* Ga2SiO4F2 (Pnma), at 300 K: r2SCAN lattice contribution to the thermal conductivity 12 W/(m K), isotope-pure lattice thermal conductivity (LTC) 12 W/(m K), polycrystalline lattice thermal conductivity (100 nm grain size) 6.0 W/(m K), lattice heat diffusivity 4.3 mm²/s, constant-volume heat capacity 2.82 MJ/(m³ K), heat-capacity-weighted anharmonic phonon linewidth as a percentage of frequency 1.3
* scheelite LuNbO4 (I41/a), Cl on O's site, in the growth that favours it most: r2SCAN with HSE06 band edges formation energy (charge 0, Fermi level at VBM) 2.67 eV, formation energy (charge -1, Fermi level at VBM) 6.99 eV
* ordered Zr1.5Ti1.5Sn (P-6m2, #187): MACE-MPA-0 (machine-learned potential) atomic volume 20.0 Å3/atom
* ordered Ba0.5Ca0.5 (Pmmn, #59): HSE06 computed E_g 0.00 eV
* Fr3NpCl6 (C2/m, #12): HSE06 computed E_g 3.37 eV
* Mg2HgZnSe4(001) slab (I-42m, #121): r2SCAN+rVV10 specific surface energy 0.67 J m⁻²
* ordered BaTe0.5S0.5 (P4/mmm, #123): PET-OMAD-S+D3(BJ) (machine-learned potential) atomic volume 35.8 Å3/atom
* MnP-type nickel monosilicide: r2SCAN dω/dP of the highest-frequency phonon 3.3 cm-1/GPa, γ_i of the highest-frequency mode 1.43, lowest Grüneisen parameter among modes from 50 cm-1 upward 1.12, bulk modulus B 178 GPa; vs experimental value: bulk modulus 165 GPa (powder, 300 K, synchrotron X-ray diffraction in a diamond anvil cell)
* Ba4LaPt3O12 (C2/m, #12): r2SCAN (remark: metallic, and in good metals electrons carry most of the heat) K/μ 2.90, longitudinal speed of sound 4.42 km s⁻¹, speed of sound (transverse waves) 2.15 km s⁻¹, average sound velocity 2.42 km s⁻¹, Debye temperature θ_D 287 K, minimum phonon thermal conductivity 0.77 W/(m K)
* RhPtSb2 (P-3m1, #164), Sb-121 Moessbauer spectrometry: r2SCAN Sb isomer shift δ (vs. InSb) 0.50 mm/s, Sb quadrupole coupling constant -2.93 mm/s, V_zz(Sb) 6.68 ×10²¹ V/m², η_Q(Sb) 0.00
* HfGe2O6 (C2/c, #15), conduction-band electrons: r2SCAN + spin-orbit coupling maximum PF/τ at 300 K 3.2 ×10¹⁰ W/(m K² s), maximum PF/τ at 600 K 9.0 ×10¹⁰ W/(m K² s), maximum PF/τ at 900 K 17 ×10¹⁰ W/(m K² s)
* La2CoInO6 (P21/c), at 300 K: r2SCAN+U median mean free path (MFP) of heat-conducting phonons 50 nm, median group velocity of heat-carrying phonons 2.9 km s⁻¹, median heat-carrier lifetime 12 ps
* rutile tin dioxide (P42/mnm, #136), ε_biax = -2.25% in the (100) plane, all other strains zero: HSE06 computed E_g 3.50 eV; vs experimental value: SnO2 (P42/mnm): band gap 3.5 eV (n-type electrode)
* MnAsSeS3 (P-1): LDA net magnetization 0.34 μB/atom
* Al2Si2O7 (C2/c, #15), Cl at the O position, site (0.21, 0.42, 0.11), multiplicity 8, Wyckoff letter f: HSE06 E(+1/−1) - E_VBM 5.54 eV, E_CBM - E(+1/−1) 1.65 eV
* amorphous Hf0.7Ta0.3O2.15 on monolayer MoS2: r2SCAN with hybrid band edges (remark: a learned potential made the glass; this method failed its lab check) barrier height for electrons going from MoS2 to Hf0.7Ta0.3O2.15 1.835 eV, barrier height for holes going from MoS2 to Hf0.7Ta0.3O2.15 1.841 eV
* glassy Ta0.61Ge0.39O2.305: r2SCAN+rVV10 (remark: a learned potential made the glass) density d 6.08 g/cm^3
* Ti3VPt12 (P4/mmm, #123): r2SCAN V spin moment magnitude (with SOC) 1.82 μ_B, net spin magnetic moment including spin–orbit interaction 1.87 μB per formula unit
* Sn5Se6 (C2/m, #12): OFR2 electronic DOS in a window of about ±0.4 eV centered on the Fermi energy 0.412 states/eV per atom
* rutile IrO2 (100)/cubic BaF2 (110) contact: r2SCAN+rVV10 with HSE06 band edges (remark: this method failed a lab check: a barrier's change between two metals on one substrate) Schottky barrier height for electrons 3.18 eV, Schottky barrier height for holes 5.66 eV
* hexagonal Na3Sb (P63/mmc): r2SCAN+rVV10 B_0 22 GPa
* ilmenite sodium antimonate, spin-unpolarized: r2SCAN computed minimum direct energy gap 3.76 eV; vs experimental value: NaSbO3 (ilmenite, R-3): band gap 3.6 eV
* Pt4Cu5 (I4/mmm, #139): r2SCAN (remark: metallic, and in good metals electrons carry most of the heat) K/μ 3.27, longitudinal speed of sound 4.40 km s⁻¹, speed of sound (transverse waves) 2.05 km s⁻¹, average sound velocity 2.31 km s⁻¹, Debye temperature θ_D 291 K, minimum phonon thermal conductivity 0.84 W/(m K)
* TmMgInBr6 (P-31c, #163): r2SCAN+rVV10 DOS effective mass m_d* of the conduction band 1.2 m₀, effective conduction band density of states (300 K) 3.2e+19 per cm³, E_CB2 − E_CB1 0.08 eV, effective mass of holes 0.78 m₀, density-of-states mass m_d* for holes 0.78 m₀, N_V (300 K) 1.7e+19 per cm³
* Ba3CaPt2 (C2/m, #12): r2SCAN+rVV10 E_exfol 33.6 meV Å⁻², exfoliation energy per atom 193 meV atom⁻¹, monolayer density of states at the Fermi level 0.86 per eV per atom, single-layer work function Φ 2.61 eV, monolayer total magnetic moment 0.65 μB per formula unit
* Y4NiAl (F-43m, #216): r2SCAN average net Bader charge per Y atom 1.10 e, average net Bader charge per Ni atom -2.47 e, average net Bader charge per Al atom -1.63 e
* ordered In0.125Al0.875N (Cm, #8), N on the Al site, on the 4b lattice site at 0.34, 0.25, 0.18: HSE06 (remark: further charges may be stable) 0–0 transition energy for hole capture starting from charge state -1 2.45 eV, relaxation energy E_rel (hole capture, initial charge -1) 1.02 eV, mean phonon energy ħω for hole capture at q = -1 78 meV, lower bound on the electron–phonon coupling strength (Huang–Rhys S) for hole capture at defect charge -1 13.1, classical hole capture barrier (q = -1) 0.50 eV, emission peak energy for radiative hole capture in charge state -1 1.43 eV
* Sc4Rh7Ge6 (Im-3m): r2SCAN phonon cutoff frequency 284 cm^-1, first moment of the normalized phonon density of states 178 cm^-1, T_D derived from the average phonon frequency 342 K, width of the widest forbidden frequency range between phonon bands 0 cm^-1, energy of zero-point lattice vibrations 33.1 meV atom⁻¹, specific heat c_v at 298 K 0.297 J/g·K
* Ca6Si2NF (Fm-3m, #225), mobile holes (h⁺): r2SCAN + spin-orbit coupling (remark: The undoped crystal's own electrons and holes change the coefficient by 10 μV/K or more up to 10¹⁸ per cm³ at 600 K and up to 10¹⁹ at 900 K, and the second set's often at heavier doping and lower temperature too. Those values hang on the gap, and on giving electrons and holes the same relaxation time. r2SCAN usually makes a gap too narrow. HSE06 gives these bands a gap of 0.66 eV) thermopower S with 1e+18 carriers/cm³ at 300 K 408 uV/K, thermopower S with 1e+19 carriers/cm³ at 300 K 220 uV/K, thermopower S with 1e+20 carriers/cm³ at 300 K 79 uV/K, thermopower S with 1e+21 carriers/cm³ at 300 K 24 uV/K
* Hf2CrMn3 (R-3m, #166), +1.5% strain applied along the [1-100] axis: PBEsol electronic DOS in a window of about ±0.2 eV centered on the Fermi energy 0.939 states/eV per atom, spin polarisation of the electronic states near the Fermi level 33.20 %, highest spin moment of any atom 1.061 μ_B, ΔE vs. the undeformed cell 1.745 meV atom⁻¹, axial stress under uniaxial loading (tensile positive) 2.813 GPa
* Cs2Sb4O11 (C2/m, #12): r2SCAN rigidity modulus 45.5 GPa, E-modulus 117 GPa, negative ratio of transverse to axial strain 0.28, ρ_calc 5.59 g/cm^3, hydrostatic bulk modulus 86.5 GPa, universal anisotropy index A^U 0.51
* ordered W0.5Mo0.5Al5 (P312, #149): EAM (force field) lowest zone-centre optic mode frequency (negative when imaginary) 46.12 cm^-1